At the PET-OMat, Reuss's bound at 300 K, on a structure that the potential relaxed and DFT didn't level, c-BP shows a bulk modulus of 147 GPa. When BP (F-43m) is measured, the bulk modulus is 173 GPa (zinc blende, elastic measurements). According to r²SCAN, the O 1s level in O8RuTi3 (Immm, orthorhombic) (reference: IrO2, in space group 136) has a binding energy from the Fermi level of 529.26 eV, a binding energy shift of -0.74 eV, an initial state part of the shift of -1.24 eV and a screening part of the shift of 0.50 eV. At the r²SCAN level, Ag2MgP2S6 (C2/c) shows a mean electron mass of 0.36 m_e. According to r²SCAN+rVV10, GeSeTe3Zr (Cmc21, orthorhombic) has a quadrupole coupling size (Ge) of 57.2 MHz, a highest NQR line (Ge) of 9.52 MHz, a field gradient Vzz (Se) of -21.0 ×10²¹ V/m² and a field gradient's asymmetry (Se) of 0.80. According to r²SCAN shifted to the HSE06 gap, cubic Ca2K2O12S3 has an onset of direct absorption at 10 per μm of 8.83 eV, a direct absorption at 589 nm of 0.00 per μm and an efficiency of an ideal solar cell 0.5 μm thick by direct absorption of 0.0 %. At the r²SCAN+rVV10 level, Ge2SeSnTe2 (Cmc21, orthorhombic) shows a field gradient Vzz (Te) of -5.29 ×10²¹ V/m², a field gradient's asymmetry (Te) of 0.70, a field gradient Vzz (Se) of -6.33 ×10²¹ V/m² and a field gradient's asymmetry (Se) of 0.86. According to HSE06 + SOC, mobile electrons in AsLaSrTe (R3m, rhombohedral) has a Seebeck coefficient at 300 K (doping 1e+18 per cm³) of -486 μV/K, a Seebeck coefficient at 300 K (doping 1e+19 per cm³) of -291 μV/K, a Seebeck coefficient at 300 K (doping 1e+20 per cm³) of -117 μV/K and a Seebeck coefficient at 300 K (doping 1e+21 per cm³) of -29 μV/K. According to r²SCAN, AgAl2Ba2 (C2/c, monoclinic) has a field gradient Vzz (Al) of 1.55 ×10²¹ V/m², a field gradient's asymmetry (Al) of 0.60, a quadrupole coupling size (Al) of 5.50 MHz and a highest NQR line (Al) of 1.55 MHz. At the r²SCAN level, La7Pd17P12 (C2/m) shows an electrons per atom (filled shells, P 3p) of 3.6 and a band centre from the Fermi level (filled shells, P 3p) of -4.02 eV. At the r²SCAN+D3(BJ) level, CdI2-type NiO2 (-3% uniaxial strain along [0001]) shows a mean electron mass of 0.80 m_e. According to r²SCAN, a random substitutional alloy of (Lu0.35Bi0.65)2Sn2O7 (Fd-3m, cubic) (remark: The cell didn't keep the structure that is given, since the atoms of one kind of site moved 0.27 Å together, so its values are those of a distorted form) has a mean lengths of the given structures bonds (Lu–O) of 2.46 Å and a mean lengths of the given structures bonds (Bi–O) of 2.57 Å. At the r²SCAN level, AuO2Rb (Cmcm, orthorhombic) shows a shear modulus of 14.2 GPa, a Young's modulus of 37.2 GPa, a Poisson ratio of 0.31, a density of 6.03 g/cm³, a hydrostatic bulk modulus of 19.5 GPa and a universal anisotropy index of 6.9. As measured, it has a density of 6.2 g/cm³ (KCuO2 type, X-ray diffraction). At the r²SCAN+U level, KTlNiF6 (P-31c) shows a sizes of spin moments (with spin-orbit coupling, Ni) of 1.75 μB and a net spin moment (with spin-orbit coupling) of 2.00 μB per formula unit. At the r²SCAN level, NaO3RaTl (C2/c, monoclinic) shows a hole mass (at 14° from c) of 1.3 m_e, a hole mass (along b) of 3.7 m_e and a hole mass (at 14° from the normal to the bc plane) of 12 m_e. According to r²SCAN+rVV10, CdCl5K2Rb (Immm, orthorhombic) has an electron mass (along a) of 0.43 m_e, an electron mass (along b) of 0.56 m_e and an electron mass (along c) of 0.66 m_e. According to r²SCAN, In2RhSc (I4/mmm, tetragonal) has an electrons per atom (filled shells, In 5p) of 2.1 and a band centre from the Fermi level (filled shells, In 5p) of -3.27 eV.